monoclinic NaBa2AlP3 (space group C2/m) by r²SCAN with spin–orbit coupling → valence-band spin splitting 0.00 meV, spin-splitting coefficient α_VB 0.00 eV Å, spin splitting of the conduction band 0.00 meV, conduction-band spin-splitting coefficient α 0.00 eV Å
orthorhombic YMg4Ni (space group Pmma) by r2SCAN → 4d orbital population per Y atom (occupied states) 2.6, band center ε_4d − E_F of occupied Y states -1.35 eV, 3d orbital population per Ni atom (occupied states) 9.1, band center ε_3d − E_F of occupied Ni states -1.65 eV
rhombohedral BaMn4Se8 (space group R-3m) by HSE06 → calculated spin-resolved band gap (one channel) 2.06 eV
tetragonal indium(III) arsenate (space group I4_1/amd) by r2SCAN → specific isochoric heat capacity c_v at T = 298 K 0.434 J/g·K
tetragonal bismuth oxytelluride (space group I4/mmm), positive charge carriers (holes) by r²SCAN with spin–orbit coupling (remark: The undoped crystal's own electrons and holes change the coefficient by 10 μV/K or more up to 10²⁰ per cm³ at 300 K, up to 10²⁰ at 600 K and up to 10²⁰ at 900 K, and the second set's often at heavier doping and lower temperature too. Those values, of which some even have their sign reversed, hang on the overlap, and on giving electrons and holes the same relaxation time. r2SCAN can close a real gap. HSE06 gives these bands a gap of 0.05 eV) → thermopower at 600 K for a doping level of 1e+18 cm⁻³ -2 μV/K, thermopower at 600 K for a doping level of 1e+19 cm⁻³ 4 μV/K, thermopower at 600 K for a doping level of 1e+20 cm⁻³ 59 μV/K, thermopower at 600 K for a doping level of 1e+21 cm⁻³ 59 μV/K
double perovskite Dy2NiMnO6 by r²SCAN+U → mean Ni spin magnetic moment including the spin polarization it induces 2 μB, mean Mn spin magnetic moment including the spin polarization it induces 3 μB
orthorhombic BaSi2O2N2 (space group Pbcn), P-for-Si substitution (P_Si) by r²SCAN with HSE06 band edges → trap level E_t − E_v (+/0) 4.40 eV, trap depth E_c − E_t (+/0) 0.03 eV
rhombohedral CeInTe2 (space group R-3m) by r²SCAN+rVV10 → E_hull 57 meV per atom, cohesive energy 4.14 eV per atom, D_calc 5.91 g cm⁻³, E_form (SOC) -1.131 eV per atom
trigonal In5GaP2As4 (space group P3m1), neutral As-on-P antisite defect (As_P) (next to 3 Ga and 1 In), 48-atom cell by r2SCAN → mean radial displacement of the defect's first coordination shell (positive outward) 0.055 Å, max. displacement of host atoms 0.061 Å
Ti2HfMoC4 (space group C2/m) by optB88-vdW → density of states N(E) averaged over approximately E_F ± 0.2 eV 0.343 states/eV per atom
Y6W0.25Te0.75O12 (space group R-3), random alloy by r2SCAN → average nearest-neighbor distance d(W–O) 1.94 Å, average nearest-neighbor distance d(Te–O) 1.95 Å
monoclinic Li2NiO3 (space group C2/m), at 300 K by r²SCAN+U → κ_ph ∥ a 16 W m⁻¹ K⁻¹, lattice thermal conductivity κ_l in the b direction 14 W m⁻¹ K⁻¹, phonon thermal conductivity parallel to c 8.8 W m⁻¹ K⁻¹
tetragonal zinc tin arsenide (space group P-4m2) by r²SCAN+rVV10 → volume per atom 24.9 Å^3/atom [lab value: ZnSnAs2 (I-42d): volume = 25.04 Å³/atom (diffraction)]
orthorhombic gadolinium orthoferrite by HSE06 → effective isotropic shear modulus μ 89.5 GPa, tensile modulus (isotropic) 233 GPa, orientation-averaged Poisson's ratio 0.298, C11 300 GPa, C12 143 GPa, C13 143 GPa
tetragonal MgCdGe2P4 (space group I-4) by r2SCAN → √⟨u_c²⟩ of P at 298 K 0.095 Å, rms thermal displacement of P atoms normal to the c axis at 298 K 0.089 Å
monoclinic MgRuGa2 (space group P2_1/c) by r2SCAN → elastic tensor component C46 -2.4 GPa